Calculated properties

## D022 tantalum trialuminide
DFT-r2SCAN results
length of lattice vector a: 3.833 Å
lattice constant c: 8.494 Å
expt.: a = 5.433 Å (D0_22, enlarged cell, a is sqrt2 times conventional)

## carbon dioxide (CO2) in No. 205
HSE06+D3 results
length of lattice vector a: 5.663 Å
mass per unit volume: 1.609 g/cm3
mean nearest-neighbour distance: 1.162 Å
expt.: a = 5.57 Å (cP12), density 1.565 g/cm³ (solid, 193 K)

## Al3B2As5 in No. 119
DFT-r2SCAN results
length of lattice vector a: 3.727 Å
lattice constant c: 27.32 Å

## HgZnTe2 in P3m1
DFT-PBEsol results
length of lattice vector a: 4.435 Å
lattice constant c: 7.325 Å
mass per unit volume: 6.937 g/cm3
mean nearest-neighbour distance: 2.685 Å

## Al6P3AsSb2 in No. 156
DFT-r2SCAN results
length of lattice vector a: 4.045 Å
lattice constant c: 20.06 Å
mass per unit volume: 3.349 g/cm3
mean nearest-neighbour distance: 2.449 Å
minimum first-shell coordination distance d_min of Sb: 2.571 Å
d_max from Sb to its first coordination shell: 2.664 Å

## CsCl-type iron monosilicide, Ni(Fe) defect, 1 in 16
DFT-r2SCAN results
length of lattice vector a: 2.734 Å
average distance from the dopant site to its 8 nearest neighbors: 2.390 Å
volume change per atom: 0.727 %

## SnPbGe2Si8 in No. 1
DFT-r2SCAN results
length of lattice vector a: 6.945 Å
b-axis length: 6.956 Å
lattice constant c: 6.973 Å
mass per unit volume: 4.200 g/cm3
mean nearest-neighbour distance: 2.400 Å
mean Ge–neighbor distance (4 nearest neighbors): 2.483 Å

## C14H18Ag2Cl4N2 in No. 12
HSE06+D3 results
length of lattice vector a: 17.72 Å
b-axis length: 6.813 Å
lattice constant c: 8.116 Å
mass per unit volume: 2.057 g/cm3
mean nearest-neighbour distance: 1.302 Å
conventional unit cell angle β: 109.5 °

## Sc6TeO12 in No. 148
DFT-HSE06 results
length of lattice vector a: 9.259 Å
lattice constant c: 8.737 Å
mass per unit volume: 4.525 g/cm3
mean nearest-neighbour distance: 1.993 Å
minimum first-shell coordination distance d_min of O: 1.913 Å
d_max from O to its first coordination shell: 2.228 Å
expt.: a = 9.245, c = 8.734 Å (rhombohedral, 298 K, powder XRD)

## β-gallium(III) oxide in No. 12, at 15 GPa
DFT-r2SCAN results
length of lattice vector a: 11.82 Å
b-axis length: 2.987 Å
lattice constant c: 5.741 Å
mass per unit volume: 6.333 g/cm3
mean nearest-neighbour distance: 1.832 Å
minimum first-shell coordination distance d_min of Ga: 1.811 Å
expt.: Ga2O3 (beta (monoclinic), C2/m): a = 12.2 Å (300 K, on the paper's own axes); Ga2O3 (β, C2/m) at ambient pressure: density 5.863 g/cm³

## Ta2WMn in No. 123
DFT-PBEsol results
length of lattice vector a: 3.128 Å
lattice constant c: 6.274 Å
mass per unit volume: 16.25 g/cm3
mean nearest-neighbour distance: 2.693 Å
shortest nearest-neighbor distance: 2.674 Å

## VMoF6 in No. 148
DFT-HSE06 results
length of lattice vector a: 5.304 Å
lattice constant c: 13.83 Å
mass per unit volume: 3.857 g/cm3
mean nearest-neighbour distance: 1.958 Å

## Fe4N3 in No. 139, spins ferromagnetic
DFT-PBEsol results
length of lattice vector a: 3.927 Å
lattice constant c: 7.731 Å
mass per unit volume: 7.393 g/cm3
mean nearest-neighbour distance: 1.946 Å

## tetragonal silicon disulfide in No. 122, Mn(Si) defect, 1 in 8
DFT-r2SCAN results
length of lattice vector a: 5.552 Å
lattice constant c: 8.711 Å
average distance from the dopant site to its 4 nearest neighbors: 2.216 Å
volume change per atom: 0.423 %

## PdNb2S6, two-dimensional (2D) nanosheet
DFT-r2SCAN results
length of lattice vector a: 3.288 Å
b-axis length: 18.24 Å
mean nearest-neighbour distance: 2.403 Å
thickness excluding van der Waals radii: 3.630 Å

## h-ZrRuP in P-62m, -1% biaxial strain in the (11-20) plane
DFT-r2SCAN results
length of lattice vector a: 6.415 Å
lattice constant c: 3.768 Å
mass per unit volume: 8.205 g/cm3
mean nearest-neighbour distance: 2.530 Å
minimum first-shell coordination distance d_min of Ru: 2.444 Å
d_max from Ru to its first coordination shell: 3.011 Å
expt.: unstrained ZrRuP (Fe2P type, P-62m): a = 6.459, c = 3.778 Å (298 K)

## LiHg2BSe4 in No. 82, +3% biaxial strain in the (001) plane
DFT-r2SCAN results
length of lattice vector a: 5.902 Å
lattice constant c: 10.82 Å
mass per unit volume: 6.475 g/cm3
mean nearest-neighbour distance: 2.297 Å
minimum first-shell coordination distance d_min of Li: 2.510 Å
d_max from Li to its first coordination shell: 2.510 Å

## 2H-MoTe2 in P63/mmc, -1% uniaxial strain along [0001]
r2SCAN+rVV10 results
length of lattice vector a: 3.549 Å
lattice constant c: 14.06 Å
mass per unit volume: 7.602 g/cm3
mean nearest-neighbour distance: 2.723 Å
minimum first-shell coordination distance d_min of Te: 2.723 Å
d_max from Te to its first coordination shell: 2.723 Å
expt.: unstrained MoTe2 (hexagonal, P63/mmc): a = 3.52, c = 13.97 Å, density 7.7 g/cm³ (298 K)

## Ta2FeSi2 in No. 127, at 6 GPa
DFT-r2SCAN results
length of lattice vector a: 5.842 Å
lattice constant c: 4.030 Å
mass per unit volume: 11.44 g/cm3
mean nearest-neighbour distance: 2.381 Å
minimum first-shell coordination distance d_min of Fe: 2.250 Å
d_max from Fe to its first coordination shell: 2.250 Å

## IrNiRhAl4 in No. 38
DFT-r2SCAN results
length of lattice vector a: 4.165 Å
b-axis length: 5.713 Å
lattice constant c: 8.384 Å
mass per unit volume: 7.687 g/cm3
mean nearest-neighbour distance: 2.509 Å
mean Ni–neighbor distance (12 nearest neighbors): 2.641 Å

## β-manganese(II) sulfide in No. 216
vdW-DF-cx results
length of lattice vector a: 5.408 Å
expt.: a = 5.6 Å (sphalerite, 298 K)

## Cu3Mo13 in No. 38
DFT-r2SCAN results
length of lattice vector a: 6.308 Å
b-axis length: 8.776 Å
lattice constant c: 8.688 Å
mass per unit volume: 9.929 g/cm3
mean nearest-neighbour distance: 2.648 Å
minimum first-shell coordination distance d_min of Mo: 2.671 Å

## Ba2CdN2 in No. 139, +1% uniaxial strain along [110]
DFT-r2SCAN results
length of lattice vector a: 4.199 Å
lattice constant c: 13.76 Å
mass per unit volume: 5.682 g/cm3
mean nearest-neighbour distance: 2.274 Å
average transverse strain: -0.191 %

## SrBi2O4 in No. 12, Rh(Bi) defect (site 2 of 2), 1 in 8
r2SCAN+D3(BJ) results
length of lattice vector a: 18.95 Å
b-axis length: 4.272 Å
lattice constant c: 5.969 Å
average distance from the dopant site to its 4 nearest neighbors: 1.970 Å
volume change per atom: -3.874 %